Calculated properties

1. Ca3Lu4O9 in R3, at 600 K: DFT-r2SCAN κ<sub>L</sub>,a 1.9 W m-1 K-1, κ<sub>ph</sub> ∥ b 1.9 W m-1 K-1, phonon thermal conductivity parallel to c 2.0 W m-1 K-1
2. CuW<sub>4</sub> in I4/mmm: r2SCAN+SOC electronic DOS in a window of about ±0.2 eV centered on the Fermi energy 0.795 states/eV per atom
3. MgRh on β-Ga2O3(100): DFT-r2SCAN areal energy density of the interface -2.44 J/m²
4. FePtRh in Cmcm: r2SCAN+SOC magnetocrystalline anisotropy constant 1.89 MJ/m³, E<sub>MCA</sub> 0.50 meV per magnetic atom, anisotropy field B<sub>a</sub> 4.0 T, magnetic hardness parameter κ 1.31, theoretical (BH)_max 276 kJ/m³, spin magnetisation 1.18 T
5. Al<sub>2</sub>V<sub>5</sub>W in Pbam: DFT-r2SCAN N(E<sub>F</sub>) including spin-orbit coupling 0.73 per eV per atom, atomization energy per atom with SOC 4.90 eV/atom
6. SnO in Cmce, at 4 GPa: PET-OMat-S+D3(BJ) (machine-learned potential) atomic volume 15.5 Å3/atom; vs experimental value: SnO (P4/nmm) at ambient pressure: volume 18.13 Å³/atom (296 K, diffraction)
7. Ir<sub>3</sub>Ni<sub>4</sub> in I4/mmm: DFT-r2SCAN logarithmic volume derivative of the magnetic moment 2.20, K 251 GPa
8. Mn3GeO6 in R3: r2SCAN+U bulk modulus 181 GPa
9. Ag<sub>8</sub>ClIn<sub>8</sub>Se<sub>8</sub>Te<sub>7</sub> in C2: HSEsol formation enthalpy -0.42 eV/atom
10. AlCrLa<sub>3</sub>S<sub>7</sub> in P2<sub>1</sub>: DFT-r2SCAN (remark: without LO-TO splitting) ω<sub>max</sub>(Γ) 479 cm⁻¹
11. H<sub>2</sub>KO<sub>6</sub>P<sub>2</sub>V in Cmc2<sub>1</sub>: r2SCAN+U size of the V NMR quadrupolar coupling C<sub>Q</sub> 8.80 MHz, highest nuclear quadrupole resonance frequency of vanadium 1.70 MHz
12. Ti2MoN3 in P-3m1, (01-12) surface: DFT-r2SCAN specific surface energy 1.16 J/m²
13. BaSr3 in P2/m: DFT-r2SCAN nearest-neighbour spacing d(Sr–Sr) 4.21 Å, d<sub>NN</sub>(Ba–Sr) 4.24 Å
14. Ti4Nb2Mn6Ge in R-3m: DFT-r2SCAN mass density 6.71 g cm⁻³, cohesive energy 4.40 eV/atom, electronic density of states at the Fermi level N(E<sub>F</sub>) 0.74 per eV per atom
15. Bi2Ga4O9 in Pbam: DFT-HSE06 calculated smallest direct gap 4.39 eV, mass density 7.10 g cm⁻³, decomposition energy (negative if stable) -22 meV per atom; vs experimental value: band gap 2.75 eV (powder)
16. iridium triantimonide in Im-3: HSE06+SOC undoped Seebeck coefficient at 600 K in the density-of-states scattering model 574 μV/K, undoped Seebeck coefficient at 900 K in the density-of-states scattering model 372 μV/K
17. MoO<sub>12</sub>W<sub>4</sub> in P1: r2SCAN+U energy above the convex hull 127 meV per atom, mass density 7.99 g cm⁻³
18. Au4Si in I-42m, (110) surface, 15.9 Å film: DFT-r2SCAN calculated band gap 0.00 eV
19. PaPb<sub>2</sub>Rb<sub>3</sub>S<sub>6</sub> in C2/m: r2SCAN+rVV10 energy above the convex hull 0.0 meV per atom, cohesive energy 4.25 eV/atom, mass density 5.21 g cm⁻³, DFT+SOC formation energy -1.376 eV/atom
20. CaTi2Ir2 in I4/mmm, at 2.5 GPa: DFT-r2SCAN lowest zone-centre optic mode frequency (negative when imaginary) 111.8 cm⁻¹
21. Ag<sub>3</sub>AlCa<sub>4</sub> in Pmm2: DFT-r2SCAN Ca-3d N(E<sub>F</sub>) per eV per Ca atom 0.55, Ag-4d N(E<sub>F</sub>) per eV per Ag atom 0.033, Al-3p N(E<sub>F</sub>) per eV per Al atom 1.17
22. A15 PdV<sub>3</sub>: DFT-r2SCAN atomic volume 13.7 Å3/atom; vs experimental value: volume 13.96 Å³/atom (diffraction)
23. CuP<sub>2</sub>Zr in P4/nmm: DFT (LDA) elastic stiffness c33 242.0 GPa, elastic stiffness c44 66.74 GPa, ν<sub>H</sub> 0.297, aggregate compressional wave velocity V<sub>P</sub> 6.409 km s⁻¹, polycrystalline transverse sound velocity 3.445 km s⁻¹, Θ<sub>D</sub> (elastic) 471.7 K
24. ordered K<sub>0.5</sub>Li<sub>0.5</sub>CuBr<sub>2</sub> in I222, +0.5% uniaxial deformation along [010]: CHGNet 0.3.0 (machine-learned potential) lowest zone-centre optic mode frequency (negative when imaginary) -29.72 cm⁻¹
25. delafossite copper(I) gallium oxide, external pressure of 10 GPa: PET-OMat-S+D3(BJ) (machine-learned potential) atomic volume 10.5 Å3/atom; vs experimental value: CuGaO2 (R-3m) at ambient pressure: volume 11.32 Å³/atom (diffraction)
26. Al<sub>4</sub>CoCu<sub>3</sub> in P4/mmm: DFT-PBEsol formation enthalpy -0.30 eV/atom
27. TaSb2 in I4/mcm: DFT-r2SCAN real permittivity ε′ at 633 nm 13, imaginary part of the relative permittivity at 633 nm 24
28. Ba2UF8 in I4/mmm: r2SCAN+U site-resolved magnetic moment (U) 1.71 μ_B
29. AcAgOSe in P4/nmm, +1.5% (110) biaxial strain, out-of-plane dimension fixed: HISS calculated min. direct gap 2.304 eV
30. BaSn2F6 in Immm: optB88-vdW atomic volume 18.0 Å3/atom
31. IIn<sub>2</sub>LiS<sub>3</sub> in Cm: HSE12s calculated min. direct gap 2.373 eV
32. C<sub>3</sub>Hf<sub>5</sub>Sn<sub>2</sub> in R-3m: DFT-r2SCAN elongation of the equilibrium crystal shape 1.11, flatness of the equilibrium crystal shape 1, dominant facet family's share of the equilibrium crystal shape (ECS) area 38 %, Wulff-shape surface energy Σγ_hkl A<sub>hkl</sub>/ΣA_hkl 1.90 J/m², E<sub>form</sub> (5 nm NP) -0.650 eV/atom, Wulff shape sphericity Ψ 0.92